DFT (PBEsol) predicts that WC-type MoP ([112̄0] axis strained uniaxially by -0.5%) has a lowest optical phonon at the zone centre (negative if imaginary) of 412.1 cm⁻¹, an electron-phonon coupling constant λ of 0.266 and an electrons' mean free path at 300 K of 11.30 nm.
DFT (PBEsol) predicts that rhombohedral WSiC₂ (R3m) has a lowest optical phonon at the zone centre (negative if imaginary) of 133.3 cm⁻¹.
DFT-LDA predicts that D022 Al₃Ti ([001] axis strained uniaxially by -0.8%) has a lowest optical phonon at the zone centre (negative if imaginary) of 206.5 cm⁻¹.
SevenNet-l3i5 (machine-learned potential) predicts that cubic Cu₃Pt (Pm3̄m) (under biaxial strain of +1.5% in the (111) plane, other dimensions fixed) has a lowest optical phonon at the zone centre (negative if imaginary) of 116.1 cm⁻¹.
DFT (PBEsol) predicts that tetragonal GaScN₂ (P4̄m2) has a lowest optical phonon at the zone centre (negative if imaginary) of 193.7 cm⁻¹, a mean lattice thermal conductivity at 300 K of 50.61 W/(m K), a lattice thermal conductivity across the c axis at 300 K of 59.34 W/(m K), a lattice thermal conductivity along the c axis at 300 K of 33.14 W/(m K) and a mean lattice thermal conductivity at 300 K with a single isotope of each element of 52.03 W/(m K).
DFT (PBEsol) predicts that rhombohedral ScLiS₂ (R3̄m) (at p = 8 GPa) has a lowest optical phonon at the zone centre (negative if imaginary) of 241.1 cm⁻¹, a mean lattice thermal conductivity at 300 K of 12.18 W/(m K), a lattice thermal conductivity across the c axis at 300 K of 14.54 W/(m K), a lattice thermal conductivity along the c axis at 300 K of 7.449 W/(m K) and a mean lattice thermal conductivity at 300 K with a single isotope of each element of 12.42 W/(m K).
DFT (PBEsol) gives hexagonal Na₃P (P6₃/mmc) (+2% biaxial strain parallel to (0001)) a lowest optical phonon at the zone centre (negative if imaginary) of 87.99 cm⁻¹.
PET-MAD-S 1.6 (machine-learned potential) predicts that AlBP2 (R3m) (+1.6% uniaxial strain along [0001]) has a lowest optical phonon at the zone centre (negative if imaginary) of 148.3 cm⁻¹.
DFT (PBEsol) predicts that cubic NiRb₂F₆ (Fm3̄m) has a lowest optical phonon at the zone centre (negative if imaginary) of 79.37 cm⁻¹.
DFT (PBEsol) gives tetragonal InB₂P₃ (I4̄m2) a lowest optical phonon at the zone centre (negative if imaginary) of 83.17 cm⁻¹.
DFT (PBEsol) gives AlB2-type YB₂ (+2% [112̄0] uniaxial strain, lateral dimensions fixed) a lowest optical phonon at the zone centre (negative if imaginary) of 349.2 cm⁻¹, an electron-phonon coupling constant λ of 0.386 and an electrons' mean free path at 300 K of 9.638 nm.
DFT (PBE) gives BaGeF6 (R-3m) a lowest optical phonon at the zone centre (negative if imaginary) of 36.95 cm⁻¹.
MACE-MPA-0 (machine-learned potential) predicts that trigonal GaBPSb (P3m1) has a lowest optical phonon at the zone centre (negative if imaginary) of 82.91 cm⁻¹.
SCAN gives cubic SnMg₂ a lowest optical phonon at the zone centre (negative if imaginary) of 190.3 cm⁻¹.
RPBE predicts that Sn2GeSi (P-4m2) has a lowest optical phonon at the zone centre (negative if imaginary) of 60.83 cm⁻¹.
revPBE gives cubic Mg₃Lu (Pm3̄m) a lowest optical phonon at the zone centre (negative if imaginary) of 147.5 cm⁻¹.
PET-MAD-S 1.6 (machine-learned potential) gives trigonal VTaGe (P3m1) a lowest optical phonon at the zone centre (negative if imaginary) of 123.2 cm⁻¹.
DFT (PBEsol) gives half-Heusler NiTiSi (at p = 5 GPa) a lowest optical phonon at the zone centre (negative if imaginary) of 319.8 cm⁻¹, a mean lattice thermal conductivity at 300 K of 41.88 W/(m K) and a mean lattice thermal conductivity at 300 K with a single isotope of each element of 47.72 W/(m K).
PET-OMat-S (machine-learned potential) predicts that L12 Pd₃Ti (Pm3̄m) has a lowest optical phonon at the zone centre (negative if imaginary) of 127.0 cm⁻¹.
DFT-LDA gives hexagonal MgB₂ (at p = 20 GPa) a lowest optical phonon at the zone centre (negative if imaginary) of 420.2 cm⁻¹.
EAM (force field) gives cubic Ag₃Pt (Pm3̄m) (under biaxial strain of +2.25% in the (001) plane, other dimensions fixed) a lowest optical phonon at the zone centre (negative if imaginary) of 82.36 cm⁻¹.
revPBE+D3(BJ) predicts that cubic Ag₂Na (Fd3̄m) has a lowest optical phonon at the zone centre (negative if imaginary) of 49.94 cm⁻¹.
WC gives B3 AlP (+1.6% biaxial strain parallel to (110)) a lowest optical phonon at the zone centre (negative if imaginary) of 418.7 cm⁻¹.
Measurements on Al0.5Ga0.5N (alloy, P63mc) find an electronic permittivity of 4.4 (film, in the basal plane, infrared ellipsometry). DFT (PBEsol) gives tetragonal GaAlN₂ (P4/mmm) ([110] axis strained uniaxially by +1%) a lowest optical phonon at the zone centre (negative if imaginary) of 208.7 cm⁻¹ and a mean electronic relative permittivity of 6.528.